At the r²SCAN level, CoPtZnZr [F-43m, no. 216] (on the lattice of ZrCoNiZn) (remark: without LO-TO splitting) shows a highest Γ-point phonon frequency of 264 cm⁻¹.
According to PET-OMAD-S (machine-learned potential), Ga3In2P5 [R3m, no. 160] (remark: without LO-TO splitting) has a highest Γ-point phonon frequency of 365 cm⁻¹.
According to SevenNet-0 (machine-learned potential), Cd2AsI [I-42d] (remark: without LO-TO splitting) has a highest Γ-point phonon frequency of 215 cm⁻¹.
According to SevenNet-0+D3(BJ) (machine-learned potential), GaIn6N8Sc [P3m1, no. 156] (remark: without LO-TO splitting) has a highest Γ-point phonon frequency of 593 cm⁻¹.
According to MACE-MPA-0+D3(BJ) (machine-learned potential), S3Zr [P2_1/m, no. 11] (+2.25% uniaxial strain along [100]) (remark: without LO-TO splitting) has a highest Γ-point phonon frequency of 495 cm⁻¹. Experimentally, unstrained S3Zr (P21/m) has a highest zone-centre phonon of 529 cm⁻¹ (298 K, Ag mode, Raman).
According to r²SCAN, AlB2InP4 [Pmm2, no. 25] (at 2.5 GPa) (remark: without LO-TO splitting) has a highest Γ-point phonon frequency of 670 cm⁻¹.
At the HSE06 level, Ga3NSb2 [I-4m2, no. 119] (on the lattice of In3NSb2) (remark: without LO-TO splitting) shows a highest Γ-point phonon frequency of 320 cm⁻¹.
According to r²SCAN, InAl4S7 [Pmn21] (remark: without LO-TO splitting) has a highest Γ-point phonon frequency of 536 cm⁻¹.
At the HSE06 level, Co5Ni [P4/mmm, no. 123] (remark: doubtful: the run may have ended in a false, metastable or unconverged electronic or spin state; without LO-TO splitting) shows a highest Γ-point phonon frequency of 305 cm⁻¹.
According to PBEsol, Ni4O8SiSn [F-43m, no. 216] (at 4 GPa) (remark: without LO-TO splitting) has a highest Γ-point phonon frequency of 747 cm⁻¹.
At the PET-OMAD-S (machine-learned potential) level, GaPt2SrTi [I-4m2, no. 119] (-1.5% biaxial strain in the (001) plane) (remark: without LO-TO splitting) shows a highest Γ-point phonon frequency of 249 cm⁻¹.
According to EAM (force field), TiAg [Pmma] (remark: without LO-TO splitting) has a highest Γ-point phonon frequency of 244 cm⁻¹.
According to SevenNet-l3i5 (machine-learned potential), C6Nb5W [P-6m2, no. 187] (remark: without LO-TO splitting) has a highest Γ-point phonon frequency of 709 cm⁻¹.
According to PBE+D3, orthorhombic Sb2Se3 (remark: without LO-TO splitting) has a highest Γ-point phonon frequency of 214 cm⁻¹. Measurements on it find a highest zone-centre phonon of 213.3 cm⁻¹ (orthorhombic Pbnm, single crystal, Raman spectroscopy).
At the HSE06 level, F6MnTi [Fm-3m, no. 225] (-1% uniaxial strain along [111]) (remark: without LO-TO splitting) shows a highest Γ-point phonon frequency of 664 cm⁻¹.
At the r²SCAN level, CuGaRhTi [F-43m, no. 216] (remark: without LO-TO splitting) shows a highest Γ-point phonon frequency of 244 cm⁻¹.